{"formula": "Ti3PtC", "sg": "Imma", "xc": "DFT (r2SCAN)", "nearest neighbours (Ti–C) [Å]": 2.11, "nearest neighbours (Ti–Pt) [Å]": 2.51}
{"formula": "ZrPtCd2", "sg": "F-43m", "xc": "hybrid DFT (HSE06)", "net moment [μB/atom]": 0.00}
{"formula": "La2O3(0001) (P-3m1) deposited on GdTaO4(010) (P2/c)", "xc": "r2SCAN+rVV10", "work of separation [J/m²]": 1.40, "shortest distance across [Å]": 2.29, "interface dipole [eV]": -1.25}
{"formula": "orthorhombic La2CuO4", "xc": "r2SCAN shifted to the HSE06 gap", "refractive index at long wavelengths": 2.18, "electronic permittivity": 4.76, "refractive index at 589 nm": 2.27, "birefringence at long wavelengths": 0.217, "birefringence at 589 nm": 0.301, "Abbe number": 16, "experiment": "electronic permittivity 6 (optical reflectance)"}
{"formula": "C14H8CuN6O2", "sg": "P-1", "xc": "r2SCAN+rVV10", "energy above hull [meV/atom]": 386, "cohesive energy [eV/atom]": 5.24, "density [g/cm³]": 1.90}
{"formula": "Ba2Pd6AuB", "sg": "R-3m", "xc": "DFT (r2SCAN)", "bulk modulus [GPa]": 92}
{"formula": "Sr2Ni5Ga4", "sg": "Fmmm", "xc": "DFT (r2SCAN)", "states at the Fermi level per eV per atom of its element (Sr 4d)": 0.29, "states at the Fermi level per eV per atom of its element (Ni 3d)": 0.57, "states at the Fermi level per eV per atom of its element (Ga 4s)": 0.050, "states at the Fermi level per eV per atom of its element (Ga 4p)": 0.42}
{"formula": "La3PtSe2", "sg": "Immm", "xc": "r2SCAN+rVV10", "volume [Å³/atom]": 28.4}
{"formula": "VAl14", "sg": "P4_2/mnm", "xc": "DFT (r2SCAN)", "plasma frequency [eV]": 4.36, "rms Fermi velocity [×10⁵ m/s]": 5.33, "resistivity times mean free path [×10⁻¹⁶ Ω m²]": 15.2, "lowest plasma frequency [eV]": 3.94, "highest plasma frequency [eV]": 5.11, "resistivity times mean free path along best axis [×10⁻¹⁶ Ω m²]": 11.0}
{"formula": "Rb3Sr(BO3)2", "sg": "P-3m1", "xc": "DFT (r2SCAN)", "permittivity at 633 nm (ε1)": 2.0, "permittivity at 633 nm (ε2)": 0.01}
{"formula": "amorphous As39Se61", "xc": "r2SCAN with HSE06's shift", "remark": "a learned potential made the glass", "refractive index at 1550 nm": 2.895}
{"formula": "Na3Mn2ScSe6", "sg": "C2/m", "xc": "DFT (r2SCAN)", "states at the Fermi level [per eV per atom]": 0.38}
{"formula": "amorphous Zr33.33O66.67 (at.%)", "case": "C_Zr defect", "xc": "hybrid DFT (HSE06)", "remark": "this method failed its lab check; a learned potential made the glass", "standard deviation over sites of the transition level above valence band (0/-2) [eV]": 0.11}
{"formula": "Ba2Pd2SiGe5", "sg": "Amm2", "case": "sheared by +2.4% between the [010] and [100] axes", "xc": "DFT (PBEsol)", "lowest optical phonon at the zone centre (negative if imaginary) [cm⁻¹]": 83.03}
{"formula": "VWSi4", "sg": "C2/m", "xc": "DFT (r2SCAN)", "interband ε2 (0.5 eV)": 23, "interband ε2 (0.75 eV)": 16, "interband ε2 (1 eV)": 12, "interband ε2 (1.25 eV)": 10, "interband ε2 (1.5 eV)": 8.5, "interband ε2 (2 eV)": 8.4}
{"formula": "GdTaON2", "sg": "Pna2_1", "xc": "DFT (r2SCAN)", "largest atomic moment [μB]": 6.87, "magnetisation [T]": 0.00, "lead of parallel spins over the best other order [meV per magnetic atom]": -2}
{"formula": "Ca2Ag3Zn4Al", "sg": "P-4m2", "xc": "DFT (r2SCAN)", "plasma frequency [eV]": 5.56, "rms Fermi velocity [×10⁵ m/s]": 7.04, "resistivity times mean free path [×10⁻¹⁶ Ω m²]": 12.2, "lowest plasma frequency [eV]": 3.95, "highest plasma frequency [eV]": 6.21, "resistivity times mean free path along best axis [×10⁻¹⁶ Ω m²]": 10.0}
{"formula": "MgGa2S4", "sg": "P-42m", "xc": "DFT (r2SCAN)", "r2SCAN gap without the coupling [eV]": 2.60}
{"formula": "Y2Ag2MgGa2", "sg": "P1", "case": "P1-type ordering", "xc": "PET-OMat-S (machine-learned potential)", "volume [Å³/atom]": 21.4}
{"formula": "Sr2Au4SnSb3", "sg": "P-4m2", "xc": "r2SCAN+rVV10", "absorption of a small sphere in water (400 to 700 nm) [μm²/μm³]": 16, "absorption of a small sphere in water (700 to 1350 nm) [μm²/μm³]": 8.0}
{"formula": "AgAlTe2", "sg": "I-42d", "case": "Vac_Ag^0 defect", "xc": "r2SCAN+rVV10", "change of the net moment by a vacancy [μB]": 0.00}
{"formula": "PbCd4Te5", "sg": "Imm2", "xc": "r2SCAN+rVV10", "field gradient Vzz (Pb) [×10²¹ V/m²]": -3.50, "field gradient's asymmetry (Pb)": 0.45}
{"formula": "F-43m NbRuSb(110) on R-3m KSmS2(10-14)", "xc": "r2SCAN+rVV10 with HSE06 band edges", "remark": "4f levels left out", "valence offset (film less substrate) [eV]": 1.67, "conduction offset (film less substrate) [eV]": -0.43}
{"formula": "Cs2Ag2PbBr6", "sg": "C2/m", "xc": "r2SCAN+rVV10", "field gradient Vzz (Pb) [×10²¹ V/m²]": 12.5, "field gradient's asymmetry (Pb)": 0.40}
{"formula": "LiMgInMo3O12", "sg": "P-1", "case": "(01-1) surface, terminated by 3 O, with 2 O and LiMgInO beneath", "xc": "DFT (r2SCAN)", "filled surface states above valence top [eV]": 0.13, "tensile surface stress averaged over directions [N/m]": 0.9}
{"formula": "Ag3Bi3TiS8", "sg": "R-3m", "xc": "DFT (r2SCAN)", "theoretical least direct gap [eV]": 0.68, "theoretical band gap with spin-orbit coupling [eV]": 0.55}
{"formula": "C9H16O4", "sg": "C2/c", "xc": "r2SCAN+rVV10", "energy above hull [meV/atom]": 82, "cohesive energy [eV/atom]": 4.52, "density [g/cm³]": 1.40}
{"formula": "Zr6CoGa2", "sg": "P-62m", "case": "(11-20) surface, terminated by 2 Zr, with CoGa2 beneath", "xc": "DFT (r2SCAN)", "work function [eV]": 3.42}
{"formula": "Lu2Sc2Cu4O4Se3S", "sg": "I4mm", "xc": "DFT (r2SCAN)", "mean electron mass [m_e]": 1.71}
{"formula": "amorphous Si42.86N57.14 (at.%)", "case": "Na_Si defect", "xc": "hybrid DFT (HSE06)", "remark": "this method missed its lab check in oxides; a learned potential made the glass", "standard deviation over sites of the vertical level above valence band (charge -2 to -3) [eV]": 0.53, "standard deviation over sites of the vertical level above valence band (charge -3 to -2) [eV]": 0.45}
{"formula": "SrO(100) (Fm-3m) deposited on CsPbF3(100) (Pm-3m)", "xc": "r2SCAN+rVV10 with HSE06 band edges", "valence offset (film less substrate) [eV]": 0.0977, "conduction offset (film less substrate) [eV]": 2.11}
{"formula": "YF3", "sg": "P6_3/m", "xc": "DFT (r2SCAN)", "isochoric specific heat at 298 K [J/(g K)]": 0.581}